| compound | symmetry | case | functional | remark | theoretical energy band gap [eV] | measured |
|---|---|---|---|---|---|---|
| Ni5ZnTe | P4/mmm | - | HSE06 | - | 0.00 | - |
| ordered In0.2Ga0.4Al0.4As | I-4m2 | [110] axis strained uniaxially by -3% | optB88-vdW | - | 0.47 | - |
| Mn6Sr12O23 | P-1 | - | HSE06 | - | 1.87 | - |
| Mo2ZnMnO8 | P-1 | (2,2) superlattice | r2SCAN | doubtful | 0.88 | - |
| TiBaNa2O4 | I-42m | - | HSE06 | - | 5.72 | - |
| VF2Cl2 | P2/c | at 6 gigapascals | PBEsol+DMFT | - | 0.00 | - |
| MgO | - | - | QSGW | - | 8.95 | band gap = 7.8 eV (direct) |
| Al3AsSb2 | P3m1 | at 0.5 GPa | MS-PBEl | - | 0.86 | - |
| LiGeAs | R-3m | - | HSE06 | - | 0.15 | - |
| Sc2Th | R-3m | - | r2SCAN | - | 0.00 | - |
| PuCs2O5 | P4/mmm | - | HSE06 | - | 2.25 | - |
| Al10Mg2La | Fmmm | - | r2SCAN | - | 0.00 | - |
| Cu3Y2 | Cmce | - | r2SCAN | - | 0.00 | - |
| Mg2SrP2 | P-3m1 | [0001] axis strained uniaxially by +0.8% | TASK | - | 2.53 | - |
| ordered Ga0.5Al1.5NP | Pm | [001] axis strained uniaxially by +4.5% | revM06 | - | 2.74 | - |
| C6H3FeN2O5 | C2/c | - | HSE06 | - | 2.15 | - |
| Ga3Cu2Y3 | Cmcm | - | r2SCAN | - | 0.00 | - |
| 1T-NbSe2 | - | at 2 gigapascals | rVV10 | - | 0.00 | NbSe2 (P63/mmc) at ambient pressure: band gap = 0 eV (a metal, no gap) |
| GaAuSe2 | Cc | - | HSE06 | - | 1.83 | - |
| antiperovskite SnSr3O | Pm-3m | +1.5% [110]/[001] shear strain | HSE06 | - | 0.22 | - |
| Pb2Rh2U | I4/mmm | - | HISS | - | 0.00 | - |
| Mg2CaTe3 | P-3m1 | - | RS-DDH | - | 1.73 | - |
| ordered In0.5Ga0.5N | Pmc21 | - | HSE06 | - | 1.63 | In0.5Ga0.5N (alloy, wurtzite, P63mc): band gap = 1.75 eV (film, 295 K, optical absorption) |
| Si2As2O7 | C2 | - | r2SCAN | - | 5.04 | - |